Computed values

When potassium mercury tin fluoride (K4Hg3Sn3F18) (P-3) is calculated with r2SCAN+rVV10, the density ρ is 5.19 g/cm^3 and the cohesive energy is 3.75 eV per atom.
When the (11-20) AlB2P3 surface (P3m1) (film thickness 5.1 Å) is calculated with PBE, the mean nearest-neighbour distance is 2.005 Å, the geometric slab thickness excluding atomic radii is 4.352 Å and the minimum atomic pair distance r_min is 1.926 Å.
We ran r2SCAN+D4 on Sb2Te2S (R-3m) and found that its calculated energy band gap is 0.34 eV.
When intermetallic ScZrRhPd (F-43m) is calculated with PBEsol with the coupling to phonons, the electronic heat capacity coefficient γel is 13.38 mJ/(mol K²).
We ran PBEsol on HfTaCN (P4/mmm) and found that its cell volume per atom is 11.2 Å3/atom.
When bismuth oxide (BiO2) (C2/c) is calculated with G₀W₀@r2SCAN (with r2SCAN's spin-orbit coupling added), the calculated min. direct gap (G0W0, incl. SOC) is 2.58 eV and the calculated offset of the smallest direct gap above the band gap in G0W0 with SOC is 0.09 eV.
When LiAlI4 (I-4) is calculated with r2SCAN+rVV10, the E_form is -0.97 eV per atom.
We ran PBE on sodium niobium telluride (Na3NbTe4) (P-43m) and found that its E_form is -0.63 eV per atom.
When lithium vanadium oxide (LiVO2) (Cmc2_1) is calculated with r2SCAN+U, the E_form is -2.44 eV per atom.
When FePdPt2O6 (Cmmm) is calculated with r2SCAN+U, the magnetic moment per atom is 0.00 Bohr magnetons per atom.
When SBr2 (I-42d) is calculated with r2SCAN+D4, the density ρ is 3.42 g/cm^3 and the formation energy with respect to competing phases is 117 meV atom⁻¹.
When bismuth nickel manganese oxide (Bi2NiMnO6) (R3) is calculated with r2SCAN+U, the max. atomic moment is 2.75 μ_B, the spontaneous magnetization is 0.49 T and the min(E_non-FM) − EFM is 18 meV per magnetic atom. Experimentally, Bi2NiMnO6 (monoclinic rock-salt ordered double perovskite, C2) has a saturation moment per atom of 0.41 μB (ceramic, 5 K, SQUID magnetometry).
We ran PBE on ScTaCo2Sb2 (I-42d) and found that its E_form is -0.60 eV per atom.
We ran PBEsol+D3(BJ) on K2Te (Fm-3m) and found that its lowest zone-center optical phonon frequency (negative if imaginary) is 118.4 cm^-1.
We ran LDA on rocksalt CsF and found that its electron band mass is 0.57 m0.
We ran r2SCAN on Hf2Si2AsSe (P4/nmm) (nonmagnetic calculation) and found that its incompressibility is 117 GPa.